compound & symmetry & system & method & remark & result & observed \\
\hline
AgAl3O5 & P21/c & - & DFT-r2SCAN & - & volumetric mass density 4.95 g cm⁻³; ΔE vs. competing phases 35 meV atom⁻¹; cohesive energy (E$_{coh}$) 5.87 eV atom⁻¹ & - \\
ScBiSe$_3$ & R3m & mobile holes (h⁺) & HSE06 + spin-orbit coupling & - & largest ratio of power factor to scattering time at 300 K with a thermopower of at least 100 μV/K in magnitude 2.8 ×10¹⁰ W/(m K² s); largest ratio of power factor to scattering time at 600 K with a thermopower of at least 100 μV/K in magnitude 11 ×10¹⁰ W/(m K² s) & - \\
AlRuY & P$\bar{6}$m2 & - & PET-OMAD-S (machine-learned potential) & - & arithmetic mean of the Voigt and Reuss shear moduli 36.92 GPa; polycrystalline Young's modulus (Hill) 99.13 GPa; elastic constant C$_{11}$ 181.2 GPa; elastic constant C$_{12}$ 121.2 GPa; elastic constant C$_{13}$ 72.40 GPa; elastic constant C$_{33}$ 110.8 GPa & - \\
ZrGa6Al & Cmmm & - & DFT-r2SCAN & - & Zr 4d electron count per atom (filled states) 3.3; occupied Zr 4d band center relative to the Fermi level -2.31 eV; Ga 4s electron count per atom (filled states) 1.1; occupied Ga 4s band center relative to the Fermi level -5.98 eV; Ga 4p electron count per atom (filled states) 1.9; occupied Ga 4p band center relative to the Fermi level -4.02 eV & - \\
SrMg4Ag2 & P42/mnm & - & DFT-r2SCAN & - & enthalpy of formation -0.21 eV atom⁻¹ & - \\
Y$_2$CaTe$_4$ & P2/m & - & r²SCAN+rVV10 & - & shear modulus of elasticity 25 GPa; Young's modulus 60 GPa & - \\
wurtzite gallium arsenide & P6$_3$mc & - & r²SCAN + spin-orbit coupling & The undoped crystal's own electrons and holes change the coefficient by 10 μV/K or more up to 10¹⁸ per cm³ at 900 K, and the second set's often at heavier doping and lower temperature too. Those values hang on the gap, and on giving electrons and holes the same relaxation time. r2SCAN usually makes a gap too narrow. HSE06 gives these bands a gap of 1.23 eV & Seebeck coefficient at zero doping and 600 K with 1/τ(E) ∝ DOS(E) -708 μV K⁻¹; Seebeck coefficient at zero doping and 900 K with 1/τ(E) ∝ DOS(E) -474 μV K⁻¹ & - \\
Ru$_2$La$_2$MgLiSi$_4$ & C222 & (001) biaxial strain, ε$_∥$ = +3%, ε$_⊥$ = 0 & DFT-PBEsol & - & density of states N(E) averaged over approximately E$_F$ ± 0.2 eV 0.795 states/eV per atom; strain energy E$_s$ 23.43 meV atom⁻¹; average in-plane stress (tensile positive) 6.452 GPa & - \\
C8H7BrO2Ru & P-1 & at 6 GPa & r²SCAN+rVV10 & - & volume 9.2 Å³/atom & C8H7BrO2Ru (P-1) at ambient pressure: volume = 12.71 Å³/atom (298 K, diffraction) \\
BaSiTeO6 & P-31c & - & DFT-r2SCAN & - & band gap pressure coefficient 48.1 meV/GPa; calculated derivative of the band gap with respect to ln V -5.31 eV; calculated rate of change of the minimum vertical gap with the natural logarithm of volume -6.14 eV; K 110 GPa & - \\
Al$_2$Ir$_2$Ca & P4/mbm & - & DFT-r2SCAN & - & ε$_2$ at 3 eV excluding the intraband (Drude) term 9.7; ε$_2$ at 5 eV excluding the intraband (Drude) term 8.8 & - \\
Ag2Al2SeS3 & C2 & - & DFT-PBEsol & - & volume 21.5 Å³/atom & - \\
ordered Cd$_{0.75}$Zn$_{0.25}$S$_{0.5}$Te$_{0.5}$ & R3m & - & PET-OMat-S (machine-learned potential) & - & enthalpy of formation -0.54 eV atom⁻¹ & - \\
Ti4CoSi & I422 & - & LAK & doubtful: it includes the strain energy of another functional's geometry & enthalpy of formation -0.31 eV atom⁻¹ & - \\
Y2CrVO8 & F222 & - & r²SCAN+U & - & compression modulus 138 GPa & - \\
TiW2Cr & F-43m & - & DFT-r2SCAN & - & real part ε$_1$ of the complex permittivity for 633 nm light 3.3; imaginary relative permittivity (2nk) at 633 nm 27 & - \\